Computed values

r2SCAN run on monoclinic Al3GaIr2Sc2 (No. 8) finished: E_f = -0.88 eV/atom
r2SCAN run on cubic Co4NiS8 (No. 216) finished: root-mean-square displacement of Ni along one axis at 0 K = 0.041 Å, root-mean-square displacement of Co along one axis at 0 K = 0.042 Å, root-mean-square displacement of S along one axis at 0 K = 0.048 Å
r2SCAN run on rhombohedral sodium iodate (NaIO3) (No. 161) finished: cell volume per atom = 15.6 Å³ per atom; vs lab value: NaIO3 (Pna21): volume = 14.94 Å³/atom (diffraction)
r2SCAN run on monoclinic Au2Ni4Sn7 (No. 12) finished: Ni–Sn nearest-neighbor distance = 2.59 Å, Ni–Au nearest-neighbor distance = 2.64 Å
HSE06 run on CaAg2PdF6 (C2/m) finished: calculated VBM–CBM gap = 3.37 eV
r2SCAN run on rhombohedral Lu6MoO12, temperature: 300 finished: lattice thermal conductivity along the c axis at 300 K (BTE, r2SCAN) = 3.63 W/m·K
r2SCAN run on hexagonal ordered PdIn0.5Ga0.5 (No. 194) finished: unscreened Drude plasma energy = 6.00 eV, lowest bare plasma energy over all polarisations = 4.11 eV, energy of the lowest plasmon mode = 12.77 eV, −Re(ε)/Im(ε) at a wavelength of 633 nm = 0.10, solar-weighted absorptance of an optically thick sample = 37 %, luminous transmittance of a 10 nm thick film = 25 %
r2SCAN+U run on Ag2CuP4O12 (C2/c) finished: local magnetic moment on Cu = 0.77 μ_B
r2SCAN run on CrMnFe (P3m1) finished: resistivity–mean free path product along the worst axis = 13.0 ×10⁻¹⁶ Ω m², current spin polarization = 28 %
r2SCAN run on monoclinic tungsten(VI) oxide (WO3) (No. 14), at 300 K finished: lattice thermal conductivity along the a axis = 11 W/m·K, b-axis lattice thermal conductivity = 8.3 W/m·K, phonon thermal conductivity parallel to c = 6.2 W/m·K
r2SCAN with HSE06 band edges run on rhombohedral ordered Cd0.8Zn0.2S (No. 160), Zn_Cd, site 3a at 0 0 0.2, in the growth that favours it most finished: formation energy ΔEf with the Fermi level at the center of the bandgap = -0.02 eV
r2SCAN run on amorphous Mg0.9B0.1O0.76N0.19 on Ge (remark: a learned potential made the glass; this method failed its lab check) finished: insulator density = 2.680 g/cc, insulator ε∞ = 3.116
r2SCAN+rVV10 run on triclinic C10H14N2O2S (No. 2) finished: electron mass 14° off the [1−11] direction = 1.9 m₀, electron mass 11° off the [1−1−1] direction = 3.2 m₀, electron mass 4° off the [110] direction = 12 m₀
r2SCAN+rVV10 run on amorphous As40Ge30Se30 (remark: a learned potential made the glass) finished: constant-volume specific heat (harmonic approximation, 100 K) = 0.220 J/(g K), constant-volume specific heat (harmonic approximation, 150 K) = 0.269 J/(g K), constant-volume specific heat (harmonic approximation, 200 K) = 0.292 J/(g K), constant-volume specific heat (harmonic approximation, 250 K) = 0.305 J/(g K), constant-volume specific heat (harmonic approximation, 300 K) = 0.312 J/(g K), constant-volume specific heat (harmonic approximation, 400 K) = 0.320 J/(g K)
HSE06+SOC run on In0.4375Al0.5625As0.625P0.375/Al0.6875Ga0.3125As on In0.1875Al0.8125As(001) finished: conduction-band offset (Al0.6875Ga0.3125As minus In0.4375Al0.5625As0.625P0.375) = -0.0459 eV, valence-band offset (In0.4375Al0.5625As0.625P0.375 minus Al0.6875Ga0.3125As) = -0.114 eV, calculated Eg(In0.4375Al0.5625As0.625P0.375) = 1.99 eV, calculated Eg(Al0.6875Ga0.3125As) = 1.83 eV
r2SCAN run on eta-Hf3N2 (No. 166) finished: reflectivity at 450 nm = 46 %, reflectivity at 550 nm = 50 %, reflectivity at 633 nm = 54 %, reflectivity at 650 nm = 54 %